Simulation summary

YFe₂Ge₂ in I4/mmm, No. 139, +2.25% biaxial strain in the (001) plane, other dimensions held by PBEsol+DMFT => electronic heat capacity coefficient γ 19.770 mJ/(mol K²) [experiment: unstrained YFe2Ge2 (I4/mmm): Sommerfeld coefficient 100 mJ/(mol K²) (roughly)]
Cr₃Co in Immm, No. 71 by PBEsol+DMFT => electronic heat capacity coefficient γ 24.776 mJ/(mol K²)
NbPt₂ in Immm, No. 71, +2% uniaxial strain along [010] by PBEsol+DMFT => electronic heat capacity coefficient γ 4.101 mJ/(mol K²)
FeIr₂Pt in I-4m2, No. 119 by PBEsol+DMFT => electronic heat capacity coefficient γ 36.284 mJ/(mol K²)
PdTe2 in P-3m1, +1.5% shear strain between [0001] and [1-100] by PBEsol+DMFT => electronic heat capacity coefficient γ 3.531 mJ/(mol K²) [experiment: PdTe2 (P-3m1): Sommerfeld coefficient 6 mJ/(mol K²) (from 0.4 to 3 K, from the normal state's heat capacity, on a single crystal)]
Au2PdSn in R3m by PBEsol+DMFT => electronic heat capacity coefficient γ 3.656 mJ/(mol K²)
Ta2VC2Si in I4mm by PBEsol+DMFT => electronic heat capacity coefficient γ 5.772 mJ/(mol K²)
Zr3Rh2In3 in P-62m by PBEsol+DMFT => electronic heat capacity coefficient γ 7.984 mJ/(mol K²)
TiCu₂Al in P4/mmm, No. 123 by PBEsol+DMFT => electronic heat capacity coefficient γ 11.444 mJ/(mol K²)
NbGaO₂ in R-3m, No. 166 by PBEsol+DMFT => electronic heat capacity coefficient γ 2.960 mJ/(mol K²)
VPtS₃Se in P3m1, No. 156 by PBEsol+DMFT => electronic heat capacity coefficient γ 30.654 mJ/(mol K²)
Y₃Ru₂Ni in P4/mmm, No. 123 by PBEsol+DMFT => electronic heat capacity coefficient γ 6.048 mJ/(mol K²)
Nb₃Ir in Pm-3n, No. 223 by PBEsol+DMFT => electronic heat capacity coefficient γ 8.264 mJ/(mol K²)
Hf₃NbNi₂ in Fmm2, No. 42 by PBEsol+DMFT => electronic heat capacity coefficient γ 14.478 mJ/(mol K²)
HfPtVS₆ in P-31m, No. 162 by PBEsol+DMFT => electronic heat capacity coefficient γ 29.745 mJ/(mol K²)
TaCoTe₂ in P2₁/c, No. 14 by PBEsol+DMFT => electronic heat capacity coefficient γ 6.980 mJ/(mol K²)
CoAgCu4 in P4mm by PBEsol+DMFT => electronic heat capacity coefficient γ 58.494 mJ/(mol K²)
TiNbAlC in P-3m1, No. 164 by PBEsol+DMFT => electronic heat capacity coefficient γ 2.892 mJ/(mol K²)
Hf2NbTe6 in C2/m by PBEsol+DMFT => electronic heat capacity coefficient γ 12.339 mJ/(mol K²)
ordered Mo₁.₅W₁.₅Ge in R32, No. 155, 1 + 1 superlattice by PBEsol+DMFT => electronic heat capacity coefficient γ 4.832 mJ/(mol K²)
Ti₂InB₂ in Cmmm, No. 65 by PBEsol+DMFT => electronic heat capacity coefficient γ 5.905 mJ/(mol K²)
Pd in Fm-3m by PBEsol+DMFT => electronic heat capacity coefficient γ 6.780 mJ/(mol K²) [experiment: Sommerfeld coefficient 9.29 mJ/(mol K²)]
Pt₂Ni₃Al₅ in P4/mmm, No. 123 by PBEsol+DMFT => electronic heat capacity coefficient γ 9.29 mJ/(mol K²)
Ti6Co5Cu in Immm, (001) surface, 6.3 Å film by PBEsol+DMFT => electronic heat capacity coefficient γ 37.16 mJ/(mol K²)
La₂Rh₂Ag in P2/m, No. 10, -2.4% biaxial strain in the (001) plane by PBEsol+DMFT => electronic heat capacity coefficient γ 6.830 mJ/(mol K²)
TaCo₂Al₅ in I4/mmm, No. 139, at 6 GPa by PBEsol+DMFT => electronic heat capacity coefficient γ 3.152 mJ/(mol K²)
ZrTiP₂O in C2/m, No. 12 by PBEsol+DMFT => electronic heat capacity coefficient γ 2.710 mJ/(mol K²)
Mo4Al in I4/m by PBEsol+DMFT => electronic heat capacity coefficient γ 7.735 mJ/(mol K²)
Cd₆Ni in R-3, No. 148 by PBEsol+DMFT => electronic heat capacity coefficient γ 5.964 mJ/(mol K²)
FeRuIr4 in P2/m by PBEsol+DMFT => electronic heat capacity coefficient γ 25.176 mJ/(mol K²)
TiNiCo₆ in P4/mmm, No. 123, P4/mmm order with 67% unlike pairs by PBEsol+DMFT => electronic heat capacity coefficient γ 82.96 mJ/(mol K²)
RuCuAl4 in R-3m by PBEsol+DMFT => electronic heat capacity coefficient γ 5.406 mJ/(mol K²)